| crystal | symmetry | system | method | remark | result | lab value |
|---|---|---|---|---|---|---|
| orthorhombic Ag3PSe4 | Pmn2_1, no. 31 | - | r²SCAN | - | volume 24 Å³ per atom | - |
| tetragonal potassium tetrabromopalladate | P4/mmm, no. 123 | - | PBEsol | - | bulk modulus 12 GPa | - |
| IrO2 | P42/mnm | -2.4% biaxial strain in the (001) plane | PBEsol | - | resistivity from phonons at 300 K (in the basal plane) 6.349 μΩ cm; resistivity from phonons at 300 K (along c) 9.688 μΩ cm; electron-phonon coupling constant λ 0.152; electrons' mean free path at 300 K 17.89 nm | unstrained IrO2 (rutile, P42/mnm): resistivity = 28 μΩ cm (single crystal, in the basal plane, 300 K, resistivity), resistivity = 49 μΩ cm (single crystal, along c, 300 K, resistivity) |
| zinc blende silicon carbide | - | +3% biaxial strain in (110), no Poisson relaxation | LDA | - | hole mass (harmonic mean over directions) 0.495 m_e | unstrained SiC (3C, F-43m): hole mass = 0.45 m_e |
| HfSTe | P3m1 | sheet, 4 layers | PBE+D3(BJ) | - | cleavage energy 0.5 J/m² | - |
| tetragonal Na2Fe2O5 | P4/nmm, no. 129 | - | r²SCAN | - | formation energy -1.5 eV per atom | - |
| cubic beryllium arsenide | Pn-3m, no. 224 | - | r2SCAN+rVV10 | - | magnetic moment 0.0 μB per atom | - |
| hexagonal Ni2Be3Al | P6/mmm, no. 191 | - | r²SCAN | - | density 4.72 g/cm³; energy above competing phases 90 meV/atom; cohesive energy 4.38 eV/atom; states at Fermi level 0.35 per eV per atom | - |
| cubic rubidium hexachloroplumbate | Fm-3m, no. 225 | - | HSE06 | - | calculated smallest direct gap 2.401 eV | - |
| hexagonal zinc sulphide | - | - | PBEsol | - | electron effective mass 0.17 electron masses | electron mass = 0.28 m_e (experimental value quoted from Madelung's 1992 compilation) |
| triclinic ZnP5S3 | P-1, no. 2 | - | r2SCAN+rVV10 with independent particles and HSE06's gap, where absorption reaches 1 per μm | by direct transitions alone, 0.06 eV above the indirect gap | photon energy at which absorption reaches 1 per μm 1.70 eV | - |
| cubic KNa3O2 | Pn-3m, no. 224 | - | SCAN | - | volume 16 Å³ per atom | - |
| CsCl-type HfRu | - | - | PBEsol+SOC | - | density of states within about 0.2 eV of the Fermi level 0.225 states/eV per atom; mean Fermi velocity 6.706 10⁵ m/s | - |
| rhombohedral MgBe5SiC4 | R3m, no. 160 | - | r²SCAN | - | density 2.65 g/cm³; energy above competing phases 135 meV/atom; cohesive energy 5.19 eV/atom | - |
| filled skutterudite CeFe4P12 | - | - | r²SCAN | - | density 5.22 g/cm³; energy above competing phases -41 meV/atom; cohesive energy 4.32 eV/atom | - |
| monoclinic TlBi2CuS4 | P2/m, no. 10 | element: Cu, temperature: 600, vacancies: 0 | PET-MAD corrected by r2SCAN, by classical dynamics | - | log tracer diffusion coefficient of Cu (or its upper limit) at 600 K in the perfect crystal -5.63 log₁₀ of cm²/s; log10 of Cu's ionic conductivity (or its upper limit) at 600 K in the perfect crystal, in dynamics under a potential corrected by DFT -1.25 S/cm; activation energy of Cu's diffusion in the perfect crystal, in dynamics under a potential corrected by DFT 0.28 eV | - |
| pyrite-type NiS2 | Pa-3 | - | PBE | - | density 4.60 g/cm³; energy above competing phases 54 meV/atom; cohesive energy 3.87 eV/atom; states at Fermi level 0.76 per eV per atom | density = 4.45 g/cm³ (pycnometry) |
| orthorhombic MgCuGa | Pnma, no. 62 | - | r²SCAN | - | density 5.51 g/cm³; cohesive energy 3.00 eV/atom; states at Fermi level 0.30 per eV per atom | - |
| cubic thallium(I) chloride | Pm-3m, no. 221 | - | r2SCAN+rVV10 | - | Fröhlich coupling α of the electrons 2.13; binding of the electrons' large polaron 46.1 meV; Fröhlich coupling α of the holes 2.84; binding of the holes' large polaron 62.0 meV; static permittivity behind the polarons 39.2; mean energy of the longitudinal polar phonons 21 meV | - |
| cubic diamond (carbon) | - | ε_[001] = +1.6%, uniaxial | PBE | - | electron effective mass 0.40 electron masses | unstrained C (diamond, Fd-3m): electron mass = 0.386 m_e (single crystal, conductivity, time-resolved cyclotron resonance) |
| cubic KNaF2 | Fd-3m, no. 227 | - | r2SCAN+rVV10 | - | calculated band gap 7.0 eV | - |
| β-zirconium monosilicide | - | - | r2SCAN+rVV10 | - | magnetic moment 0.0 μB per atom | - |
| crystal of SnSe grown at anion share 0.9 and a temperature of 700 °C, with sodium doping of 10^15.4 per cm³ | - | - | VASP (PBEsol with hybrid band edges) | in holes, at the solubility limit | log10 of the doping limit per cm³ 20.40 | - |
| LaCoGe | P4/nmm | - | r²SCAN | - | size of the spin polarisation at Fermi level 0.0 % | - |